Calculations on LiRaCl3 (P4/mbm, no. 127) with r2SCAN+rVV10 yield a density ρ of 4.79 g/cm^3 and an E_coh of 4.07 eV/atom.
With r2SCAN+rVV10, we obtain for GeS (P2_13, no. 198) a density ρ of 3.88 g/cm^3, an energy relative to competing phases of 66 meV atom⁻¹ and an E_coh of 3.80 eV/atom. Experimentally, GeS (Pnma) has a cohesive energy of 715 kJ/mol, or 3.71 eV per atom (heats of formation). Experimentally, GeS (amorphous) has a density of 3.31 g/cm³ (red-brown form, specific gravity).
Calculations on Na3CrF6 (R-3) with r2SCAN+U yield a density ρ of 3.10 g/cm^3.
Calculations on SrBePH (P3m1, no. 156) with r²SCAN yield a density ρ of 3.49 g/cm^3, an energy relative to competing phases of -80 meV atom⁻¹ and an E_coh of 3.70 eV/atom.
With r²SCAN, we obtain for γ-Bi2WO6 a density ρ of 9.28 g/cm^3, an energy relative to competing phases of -44 meV atom⁻¹ and an E_coh of 5.13 eV/atom. Experimentally, Bi2WO6 (Pca21) has a density of 9.5 g/cm³.
With r²SCAN, we obtain for Pb2InNbO6 (R3) a density ρ of 8.57 g/cm^3, an energy relative to competing phases of 28 meV atom⁻¹ and an E_coh of 5.15 eV/atom.
With PBEsol, we obtain for zinc-blende SiGe (F-43m) a density ρ of 3.941 g/cm^3, an avg. NN distance rNN of 2.398 Å, a length of lattice vector a of 5.537 Å and a mean Si-site bond distance (CN = 4) of 2.398 Å.
With r²SCAN, we obtain for L12 Pd3Sn a density ρ of 11.33 g/cm^3, an energy relative to competing phases of -49 meV atom⁻¹, an E_coh of 4.37 eV/atom and an electronic density of states at the Fermi level N(EF) of 0.21 per eV per atom.
With r2SCAN+rVV10, we obtain for Mg(ClO4)2·4H2O (C2/m) a density ρ of 2.06 g/cm^3, an energy relative to competing phases of 36 meV atom⁻¹ and an E_coh of 3.36 eV/atom.
With PBEsol, we obtain for Sc3Fe2Si3 (Cmcm, no. 63) a density ρ of 4.49 g/cm^3 and an electronic density of states at the Fermi level N(EF) of 0.47 per eV per atom.
Calculations on MgCu2-type SmRu2 with r²SCAN yield a density ρ of 10.77 g/cm^3, an energy relative to competing phases of 24 meV atom⁻¹ and an electronic density of states at the Fermi level N(EF) of 0.90 per eV per atom.
Calculations on Mn3Al (Pm-3m) with r²SCAN yield a density ρ of 5.64 g/cm^3, an E_coh of 3.46 eV/atom and an electronic density of states at the Fermi level N(EF) of 0.706 per eV per atom.
Calculations on KCo2ScO4 (P-3m1, no. 164) with r2SCAN+rVV10 yield a density ρ of 4.44 g/cm^3, an energy relative to competing phases of 75 meV atom⁻¹ and an E_coh of 5.40 eV/atom.
With r2SCAN+D4, we obtain for Th2RhAuBi2 (P-4m2, no. 115) a density ρ of 11.83 g/cm^3, an energy relative to competing phases of 120 meV atom⁻¹ and an electronic density of states at the Fermi level N(EF) of 0.31 per eV per atom.
With r²SCAN, we obtain for Mg2B24C (P-4n2, no. 118) a density ρ of 2.62 g/cm^3, an energy relative to competing phases of -29 meV atom⁻¹ and an E_coh of 6.07 eV/atom.
With r2SCAN+U+rVV10, we obtain for CaMn2O4 (Ama2, no. 40) a density ρ of 4.75 g/cm^3 and an energy relative to competing phases of 27 meV atom⁻¹. In the lab, CaMn2O4 (marokite, Pbcm) shows a density of 4.64 g/cm³ (measured specific gravity).
Calculations on CsI2F3 (Cmcm) with r2SCAN+rVV10 yield a density ρ of 4.19 g/cm^3 and an E_coh of 2.67 eV/atom.
With r2SCAN+U, we obtain for PdVAsO6 (P312) a density ρ of 5.74 g/cm^3 and an energy relative to competing phases of 90 meV atom⁻¹.
Calculations on Na2MgSiS4 (I-4, no. 82) with r2SCAN+rVV10 yield a density ρ of 2.09 g/cm^3 and an E_coh of 3.94 eV/atom.
With PBEsol, we obtain for BePd2 (I4/mmm, no. 139) a density ρ of 10.11 g/cm^3, an avg. NN distance rNN of 2.391 Å, a length of lattice vector a of 2.743 Å, a unit-cell edge length c of 9.686 Å and a mean Be-site bond distance (CN = 10) of 2.461 Å. Measurements on it find a = 2.75, c = 9.715 Å (295 K, powder X-ray diffraction).
Calculations on KNaS (P4/nmm) with r²SCAN yield a density ρ of 2.02 g/cm^3, an energy relative to competing phases of 6 meV atom⁻¹ and an E_coh of 2.92 eV/atom.
With r²SCAN, we obtain for K5Mo3Re8O31 (Amm2, no. 38) a density ρ of 7.08 g/cm^3, an energy relative to competing phases of 48 meV atom⁻¹, an E_coh of 5.54 eV/atom and an electronic density of states at the Fermi level N(EF) of 0.22 per eV per atom.
Calculations on Sr2Cu3O4Cl2 (I4/mmm) with r2SCAN+rVV10 yield a density ρ of 4.50 g/cm^3, an energy relative to competing phases of 41 meV atom⁻¹ and an E_coh of 4.57 eV/atom.
Calculations on Hf2PdH2 (I4/mmm) with r²SCAN yield a density ρ of 12.39 g/cm^3, an energy relative to competing phases of 52 meV atom⁻¹ and an electronic density of states at the Fermi level N(EF) of 0.73 per eV per atom.
Calculations on zinc-blende CdS (F-43m, no. 216) with PBEsol yield a density ρ of 4.874 g/cm^3, an avg. NN distance rNN of 2.519 Å, a length of lattice vector a of 5.817 Å and a shortest Cd nearest-neighbor distance of 2.519 Å. In experiments on it, the density is 4.82 g/cm³ (cubic) and a = 5.82 Å (zincblende, synthetic).
With r2SCAN+rVV10, we obtain for Li4CrSe2Br3 (P-3m1) a density ρ of 4.15 g/cm^3, an energy relative to competing phases of 8 meV atom⁻¹ and an E_coh of 3.49 eV/atom.
With r2SCAN+U, we obtain for Li2MnSiO4 (P1, no. 1) a density ρ of 3.15 g/cm^3 and an energy relative to competing phases of 19 meV atom⁻¹.
Calculations on Heusler Pd2TiIn with PBE yield a density ρ of 9.27 g/cm^3, an energy relative to competing phases of -27 meV atom⁻¹, an E_coh of 4.32 eV/atom and an electronic density of states at the Fermi level N(EF) of 0.92 per eV per atom.
Calculations on MoReOsAl (F-43m, no. 216) with r²SCAN yield a density ρ of 14.31 g/cm^3, an energy relative to competing phases of 85 meV atom⁻¹, an E_coh of 6.41 eV/atom and an electronic density of states at the Fermi level N(EF) of 0.369 per eV per atom.
With r2SCAN+rVV10, we obtain for Cs6PdS2 (P-31m, no. 162) a density ρ of 4.00 g/cm^3, an energy relative to competing phases of 131 meV atom⁻¹ and an E_coh of 2.42 eV/atom.
Calculations on β-V2O(PO4) (I4_1/amd, no. 141) with r2SCAN+rVV10 yield a density ρ of 3.97 g/cm^3, an energy relative to competing phases of -2 meV atom⁻¹, an E_coh of 6.03 eV/atom and an electronic density of states at the Fermi level N(EF) of 0.14 per eV per atom.
With r2SCAN+rVV10, we obtain for Cs2GdInSe4 (I-42m, no. 121) a density ρ of 5.28 g/cm^3, an energy relative to competing phases of 130 meV atom⁻¹ and an E_coh of 3.87 eV/atom.